DFT results

In experiments on BaZrO3 (Pm-3m), the static permittivity is 43 (ceramic, at 1 MHz). We ran PBEsol on BaZrO3 (space group I4/mcm) and found that its static k value is 53.7.
In the lab, AgCl (Fm-3m) shows a static permittivity of 11.14 (290 K). When rock-salt AgCl (space group Fm-3m) is calculated with PBEsol, the static k value is 12.4.
In the lab, TbPO4 (I41/amd) shows a static permittivity of 8.5 (ceramic, microwave frequency). When TbPO4 (space group I41/amd) is calculated with HSE06, the static k value is 8.5.
When ordered Sc$_{0.4}$In$_{0.2}$Al$_{0.4}$N (space group No. 12) (biaxial ε$_{∥}$ = +1%, (001) plane) is calculated with PBEsol, the static k value is 46.8.
Experimentally, ZnS (F-43m) has a static permittivity of 8.9 (300 K, oscillator fit to infrared reflectivity). When sphalerite (zinc(II) sulfide) is calculated with PBE, the static k value is 9.4.
When Zn3CdSSe2Te (space group P1) is calculated with PBEsol (remark: doubtful), the static k value is 10.9.
We ran PBEsol on ScGaB2O6 (space group R-3) and found that its static k value is 12.6.
We ran r²SCAN+rVV10 and HSE06 on V$_{2}$P$_{4}$S$_{13}$ (space group No. 2) and found that its static k value is 6.8.
We ran r²SCAN and HSE06 on CuB₂S₄O₁₆ (space group P1̄, #2) and found that its static k value is 4.8.
We ran r²SCAN+U and HSE06 on MoV$_{2}$CrO$_{6}$ (space group No. 146) and found that its static k value is 14.0.
We ran r2SCAN on CeBaN$_{2}$ (space group No. 194) and found that its static k value is 69.0.
We ran r2SCAN on Zr2TiO6 (space group Pbcn) and found that its static k value is 43.0.
When M'-thulium orthotantalate is calculated with r2SCAN, the static k value is 16.4.
We ran r²SCAN+U and HSE06 on FeVP$_{4}$O$_{14}$ (space group No. 1) and found that its static k value is 13.1.
We ran r2SCAN on GaScCu$_{2}$O$_{4}$ (space group No. 164) and found that its static k value is 11.2.
We ran r2SCAN on InAg$_{2}$BSe$_{4}$ (space group No. 82) and found that its static k value is 11.3.
As measured, Pb(Fe0.5Nb0.5)O3 (alloy) has a static permittivity of 2000 (ceramic, 298 K, approximate value, bulk pressed pellets). We ran PBEsol+U on NbFePb$_{2}$O$_{6}$ (space group No. 146) and found that its static k value is 129.4.
When ordered Hf$_{0.875}$Zr$_{0.125}$O$_{2}$ (space group No. 119) is calculated with r2SCAN, the static k value is 105.0.
When Al$_{2}$AgAsSe$_{2}$ (space group No. 119) is calculated with r2SCAN, the static k value is 8.9.
We ran r²SCAN and r²SCAN+rVV10 on BaCd2P2 (space group P-3m1) and found that its static k value is 19.0.
When AlBN2 (space group P3m1) (+0.75% biaxial strain in the (0001) plane) is calculated with PBEsol, the static k value is 10.7.
In experiments on Na2O (Fm-3m), the static permittivity is 15 (at 450 MHz). We ran r2SCAN on Na$_{2}$O (sodium monoxide) (space group No. 225) and found that its static k value is 6.5.
We ran r2SCAN on CaMgSe2 (space group R-3m) and found that its static k value is 13.7.
We ran r²SCAN+U and HSE06 on UKSi$_{2}$O$_{7}$ (space group No. 127) and found that its static k value is 9.2.
We ran r2SCAN on AuNa$_{3}$S$_{2}$ (space group No. 167) and found that its static k value is 7.3.
We ran r2SCAN on SmSbO$_{4}$ (samarium orthoantimonate) (space group No. 14) and found that its static k value is 14.7.
We ran r2SCAN on AlAuSeS (space group No. 2) and found that its static k value is 12.7.
We ran r²SCAN and HSE06 on Cr$_{3}$Al$_{2}$CoS$_{8}$ (space group No. 160) and found that its static k value is 11.7.
When AgCoF6 (space group P-1) is calculated with r²SCAN+U+rVV10 and HSE06, the static k value is 7.0.
When InPdZrLi (space group No. 216) is calculated with PBEsol (remark: doubtful), the static k value is 28.5.
We ran r2SCAN on AlCdSbSe (space group No. 160) (remark: doubtful) and found that its static k value is 11.0.
When ordered In$_{0.75}$Al$_{0.25}$Sb (space group No. 121) is calculated with r²SCAN and r²SCAN+rVV10, the static k value is 15.2.